We ran DFT (PBEsol) on ordered Ga₀.₂₅Al₀.₇₅Sb (space group I4̄2m, No. 121) and found that its electron effective mass is 0.14 electron masses.
When Ir2P (space group Fm-3m) is calculated with PET-OMAD-S (machine-learned potential) (remark: without LO-TO splitting), the highest zone-center phonon is 332 cm⁻¹.
When Zr3Mo2Ge3B (space group P63/mcm) is calculated with a learned potential, quasi-harmonic to first order, on a structure that the potential relaxed and DFT didn't, the mean linear thermal expansion at 300 K by a learned potential is 7.2 10⁻⁶/K, the mean linear thermal expansion from 300 to 1000 K by a learned potential is 7.7 10⁻⁶/K, the mean Grüneisen parameter at 300 K by a learned potential is 1.66, the thermal pressure coefficient at 300 K by a learned potential is 3.85 MPa/K, the thermal expansion along a at 300 K by a learned potential is 6.8 10⁻⁶/K and the thermal expansion along b at 300 K by a learned potential is 6.8 10⁻⁶/K.
When B₅Co₃FeV (space group P2₁/m, No. 11) is calculated with r2SCAN meta-GGA, the magnetic moment is 0.00 μB per atom.
When N₄NbTi₃ (space group P4/mmm, No. 123) is calculated with r2SCAN meta-GGA, the lowest optical phonon at the zone centre (negative if imaginary) is 152.8 cm⁻¹.
When β-Sn (space group I4₁/amd, No. 141) (pressure: 1.5 GPa) is calculated with r2SCAN meta-GGA, the volume is 26.9 Å³ per atom. Measurements on Sn (I41/amd) at ambient pressure find a volume of 27.05 Å³/atom (diffraction).
We ran HSE06 hybrid DFT on ilmenite-type MgO₃Sn (space group R3̄, No. 148) and found that its volume is 11.2 Å³ per atom.
When TaZr2TiSi8 (space group Amm2) is calculated with DFT (PBEsol), the formation energy is -0.63 eV per atom.